Computed values

## R-3m KLaO2(0001) on Pmc21 AlInN2(010) [wurtzite (10-10)]
r2SCAN+rVV10 results
ideal work of separation: 0.316 J m-2
shortest interatomic distance across the interface: 3.06 Å
interfacial dipole: -1.89 eV

## K2Sr2NpO6 (space group C2/m, #12)
r2SCAN+U results
electric field gradient Vzz at K: -3.04 ×10²¹ V/m²
(Vxx − Vyy)/Vzz at the K site: 0.16
K NQCC (absolute value): 4.43 MHz
highest zero-field quadrupole resonance frequency of the K nuclei: 2.22 MHz
electric field gradient Vzz at Sr: 8.74 ×10²¹ V/m²
(Vxx − Vyy)/Vzz at the Sr site: 0.20

## KTlPb2Br6 (space group R3, #146)
HSE06 results
calculated band gap: 3.26 eV

## Rh2O3(II)-type gallium oxide
HSE06 results
average volume per atom: 9.4 Å³/atom
experimental value: Ga2O3 (C2/m): volume 10.44 Å³/atom (273 K, diffraction)

## LiMnVF6 (space group P42nm, #102), (110) surface, top layer F, then 2 F, from the bulk band edges
r2SCAN+U results
surface electron affinity: 5.37 eV

## Y2Co2Ag (space group P4/mbm)
r2SCAN results
absorptive part of the interband relative permittivity at 3 eV: 12
absorptive part of the interband relative permittivity at 5 eV: 4.3

## Ba3AgTa2O9 (space group C2/m, #12)
r2SCAN results
band gap pressure coefficient: 3.1 meV/GPa
calculated volume deformation potential of the band gap aV: -0.42 eV
calculated direct-gap volume deformation potential aV: -0.21 eV
logarithmic derivative of the magnetic moment with respect to volume: -0.12
bulk modulus B: 138 GPa

## GaAl7O12 (space group R-3, #148), Al-site vacancy, frac. coords [0.0, 0.5, 0.15], Wyckoff symbol 18f
r2SCAN with HSE06 band edges results
(2-/3-) level relative to the valence band maximum: 3.34 eV
(2-/3-) level's depth below the conduction band minimum: 4.06 eV

## Cu/CdS(10-10) Schottky contact
r2SCAN with HSE06 band edges results
remark: this method failed a lab check: a barrier's change between two contacts on one III–V crystal; this method failed a lab check: a barrier's change between two nitrides or other such compounds on Si or Ge
n-type SBH: 0.19 eV
p-type SBH: 1.97 eV
experimental value: Cu on CdS: Schottky barrier for electrons 0.5 eV (300 K, n-type, highest reported value)

## La8GaSn2 (space group C2/m, #12)
r2SCAN results
bulk resistivity times mean free path along the axis where the product is largest: 38.0 ×10⁻¹⁶ Ω m²
transport spin polarization: 7 %

## AlBrF4 (space group P21/c, #14)
HSE06 results
calculated min. direct gap: 4.13 eV

## FeNi2HgN (space group P4/mmm, #123)
LDA results
magnetic moment per atom: 0.43 Bohr magnetons per atom

## Y2NiRuAl4 (space group Amm2)
r2SCAN results
minimum nickel–aluminum bond distance d_min: 2.45 Å
minimum ruthenium–aluminum bond distance d_min: 2.55 Å
minimum yttrium–ruthenium bond distance d_min: 2.80 Å
minimum yttrium–nickel bond distance d_min: 2.81 Å

## Ag3ClF4 (space group Cc, #9)
r2SCAN results
mh* at 2° from [10−1]: 0.99 m₀
hole effective mass along the b axis: 2.0 m₀
m* of holes at 26° from the normal to (001): 7.9 m₀

## NbSe4 (space group P4/mcc, #124)
r2SCAN results
magnetic moment per atom: 0.00 Bohr magnetons per atom

## half-Heusler LiAlSi(110) with a trigonal BaZnO2(01-12) overlayer
r2SCAN+rVV10 with HSE06 band edges results
band offset VBM(BaZnO2) − VBM(LiAlSi): -2.90 eV
band offset CBM(BaZnO2) − CBM(LiAlSi): 0.614 eV